Crystal & Space group & Case & experimental value & Functional & Remark & Result \\
\hline
half-Heusler CoTiSb & - & at a pressure of 8 GPa & CoTiSb (F-43m) at ambient pressure: thermal conductivity = 19 W/(m K) (polycrystal, 295 K) & PET-OMAD-S (machine-learned potential) & - & lowest optical phonon frequency at Γ (imaginary shown as negative) 256.0 cm^-1; average lattice thermal conductivity at 300 K 23.45 W/m·K; Tr(κ_L)/3 at 300 K with zero isotopic mass variance 23.93 W/m·K \\
Ta2RuPt & I4/mmm & - & - & r²SCAN & - & lowest optical phonon frequency at Γ (imaginary shown as negative) 111.1 cm^-1 \\
Ti & P6/mmm & at 3 GPa & - & LDA & - & lowest optical phonon frequency at Γ (imaginary shown as negative) 136.5 cm^-1 \\
CsCl-type AlCo & - & uniaxial strain ε = +2.25% along [110] & - & GGA-PBE & - & lowest optical phonon frequency at Γ (imaginary shown as negative) 305.3 cm^-1 \\
spinel Mg₂SiO₄ & - & uniaxial strain ε = +2.4% along [001] & unstrained Mg2SiO4 (forsterite, Pnma): thermal conductivity = 3.3 W/(m K) (ceramic), thermal conductivity = 3 W/(m K) (ceramic, approximate typical value), thermal conductivity = 5.573 W/(m K) & GGA-PBEsol & - & lowest optical phonon frequency at Γ (imaginary shown as negative) 188.5 cm^-1; average lattice thermal conductivity at 300 K 26.34 W/m·K; lattice contribution to the thermal conductivity normal to the c axis at 300 K 27.91 W/m·K; lattice thermal conductivity in the c direction at 300 K 23.20 W/m·K; Tr(κ_L)/3 at 300 K with zero isotopic mass variance 27.04 W/m·K \\
half-Heusler SnAuMg & - & - & - & PET-MAD-S 1.6 (machine-learned potential) & - & lowest optical phonon frequency at Γ (imaginary shown as negative) 131.9 cm^-1 \\
InLiCs₂Br₆ & Fm3̄m, No. 225 & - & - & SevenNet-0 (machine-learned potential) & - & lowest optical phonon frequency at Γ (imaginary shown as negative) 15.05 cm^-1 \\
RuWTiC & P6₃mc, No. 186 & - & - & PET-OMat-S (machine-learned potential) & - & lowest optical phonon frequency at Γ (imaginary shown as negative) 45.88 cm^-1 \\
CSi₃ & P3m1, No. 156 & uniaxial strain ∥ [0001]: +1%, transverse dimensions constant & - & GFN1-xTB (tight binding) & - & lowest optical phonon frequency at Γ (imaginary shown as negative) 131.5 cm^-1 \\
rocksalt MgO & - & uniaxial strain ε = -1.6% along [001] & - & GGA-PBEsol & - & lowest optical phonon frequency at Γ (imaginary shown as negative) 377.2 cm^-1 \\
rocksalt KF & - & +1.5% biaxial strain parallel to (001) & - & GGA-PBEsol & - & lowest optical phonon frequency at Γ (imaginary shown as negative) 159.2 cm^-1 \\
MgB₂ & P6/mmm, No. 191 & with the lattice vectors of LuB₂ & - & PET-OMAD-S (machine-learned potential) & - & lowest optical phonon frequency at Γ (imaginary shown as negative) 243.5 cm^-1 \\
hcp Cu & P6₃/mmc, No. 194 & - & - & GGA-PBE & - & lowest optical phonon frequency at Γ (imaginary shown as negative) 101.3 cm^-1 \\
ZrHfCO & P4/mmm, No. 123 & - & - & GGA-PBEsol & - & lowest optical phonon frequency at Γ (imaginary shown as negative) 161.6 cm^-1; ab-plane electron-phonon resistivity at 300 K 21.57 μΩ·cm; c-axis electron-phonon resistivity at 300 K 18.68 μΩ·cm; electron-phonon coupling parameter 0.834; electron mean free path λ (300 K) 4.710 nm \\
HfZr₃N₄ & Cmmm, No. 65 & - & - & PET-OMat-S (machine-learned potential) & - & lowest optical phonon frequency at Γ (imaginary shown as negative) 122.8 cm^-1 \\
ZnCa₂P₂ & I4/mmm, No. 139 & - & - & PBEsol+D3(BJ) & - & lowest optical phonon frequency at Γ (imaginary shown as negative) 60.20 cm^-1 \\
Al₃P₂Sb & I4̄m2, No. 119 & - & - & GGA-PBEsol & - & lowest optical phonon frequency at Γ (imaginary shown as negative) 77.27 cm^-1; average lattice thermal conductivity at 300 K 25.25 W/m·K; lattice contribution to the thermal conductivity normal to the c axis at 300 K 30.51 W/m·K; Tr(κ_L)/3 at 300 K with zero isotopic mass variance 25.55 W/m·K \\
ZrTaSi2 & R-3m & - & - & SevenNet-0 (machine-learned potential) & doubtful: it relaxed to a cell whose proportions differ from the given one's by over 8% & lowest optical phonon frequency at Γ (imaginary shown as negative) 149.3 cm^-1 \\
VTiCN & P3m1, No. 156 & - & - & PET-OMat-S (machine-learned potential) & - & lowest optical phonon frequency at Γ (imaginary shown as negative) 240.1 cm^-1 \\
HfAlCN & P3m1 & - & - & PET-OMAD-S (machine-learned potential) & - & lowest optical phonon frequency at Γ (imaginary shown as negative) 68.46 cm^-1 \\
InAg₂Ge & P4/mmm, No. 123 & - & - & GGA-PBEsol & - & lowest optical phonon frequency at Γ (imaginary shown as negative) 62.96 cm^-1 \\
Si₂GeSn & Pmm2, No. 25 & under biaxial strain of +2.25% in the (001) plane, other dimensions fixed & - & rev-vdW-DF2 & - & lowest optical phonon frequency at Γ (imaginary shown as negative) 80.09 cm^-1 \\
fluorite-type SrCl2 & Fm-3m & - & thermal conductivity = 2.2074 W/(m K) (ceramic, 299.01 K, hot pressed with 3 vol% TiO2, corrected for TiO2 and radiation, radial heat flow) & GGA-PBEsol & - & lowest optical phonon frequency at Γ (imaginary shown as negative) 141.3 cm^-1; average lattice thermal conductivity at 300 K 2.814 W/m·K; Tr(κ_L)/3 at 300 K with zero isotopic mass variance 2.835 W/m·K \\
CuNaSe & P4/nmm, No. 129 & under biaxial strain of +2.4% in the (110) plane, other dimensions fixed & - & PET-MAD-S 1.6+D3(BJ) (machine-learned potential) & - & lowest optical phonon frequency at Γ (imaginary shown as negative) 60.34 cm^-1 \\